Calculated properties

Ca2CrVO6 [P21/c] was studied in r2SCAN+U, where its largest local spin moment inside an integration sphere equals 2.28 Bohr magnetons, its splitting between spin-up and spin-down bands averaged over the top 1 eV of filled states equals 0.016 eV, its average spin splitting within 1 eV above the conduction band minimum equals 0.013 eV and its E(best non-AM order) − E(best AM order) equals 2.1 meV per magnetic atom.
WTaRu6 [P-6m2] was studied in DFT (PBEsol), where its mean density of states in a window of roughly ±0.2 eV centred on EF equals 1.286 states/eV per atom, its Hill shear modulus equals 146.3 GPa, its modulus of elasticity (Hill average) equals 380.9 GPa, its elastic stiffness c11 equals 494.8 GPa, its elastic stiffness c12 equals 236.0 GPa and its elastic stiffness c13 equals 215.3 GPa.
When Sr4V2O4(Se2O5)(SeO3)4 (Fdd2) is measured, the band gap is 2.66 eV (powder, UV-vis diffuse reflectance). Sr4V2O4(Se2O5)(SeO3)4 [Fdd2] was studied in BEEF-vdW, where its calculated VBM–CBM gap equals 2.67 eV.
The (11-20) surface of CaAl2O4 [P63] (ending in O over 2 Al, from the bulk band edges) was studied in DFT (r2SCAN), where its surface electron affinity (EA) equals 2.71 eV.
Within DFT (r2SCAN), monoclinic zirconia (at 300 K) is found to have a median mean free path of heat carriers of 25 nm, a median phonon group velocity (heat-carrying modes) of 3.6 km/s and a median heat-carrier lifetime of 6.3 ps.
Within hybrid DFT (HSE06), Ca3Ta3NbN8 [R-3m] is found to have a calculated fundamental gap including spin–orbit effects of 0.00 eV.
Cs3MnBr7 [P4/mbm] was studied in r2SCAN+U+rVV10 shifted to the HSE06 gap, where its long-wavelength refractive index equals 2.21, its optical permittivity ε_opt equals 4.87, its refractive index n (λ = 589 nm) equals 1.82, its long-wavelength birefringence equals 0.044, its birefringence value (Δn) at λ = 589 nm equals 0.699 and its direct optical absorption onset E_onset at 1 μm⁻¹ equals 1.22 eV.
Within r2SCAN with HSE06 band edges, interstitial S in sodium thioarsenite (Na3AsS3) [P213] (in the growth that favours it most) (remark: further charges may be stable) is found to have a midgap formation energy of 0.90 eV.
Ca4PdAu [P4/mmm] was studied in DFT (r2SCAN), where its 4d orbital population per Pd atom (occupied states) equals 9.7, its barycentre of the filled part of the Pd 4d band referenced to the Fermi energy equals -3.10 eV, its 5d orbital population per Au atom (occupied states) equals 9.9 and its barycentre of the filled part of the Au 5d band referenced to the Fermi energy equals -5.05 eV.
Within r2SCAN+rVV10, C10H16ClN2S4Sb [P-1] is found to have a mean atomic volume of 11.1 Å³ per atom.
Within DFT (r2SCAN), YSc2AlN4 [R-3m] is found to have an electron band mass of 0.29 m0.
RbNiRuBr6 [P312] was studied in r2SCAN+U+rVV10, where its mean atomic volume equals 31.3 Å³ per atom.
body-centered cubic selenium hexafluoride was studied in r2SCAN+rVV10, where its net magnetic moment μ equals 0.00 μ_B/atom.
Within hybrid DFT (HSE06), CaIF [P4/nmm] is found to have a calculated monolayer bandgap Eg of 5.33 eV.
O vacancy diffusion in inverse spinel zinc orthostannate [Imma] (ion charge: -2, path: the easiest) was studied in HSE06 on a learned potential's paths, where its E_mig equals 1.20 eV.
Sr2ZnGe2Si [P63/mmc] was studied in DFT (r2SCAN), where its E_f equals -0.55 eV/atom.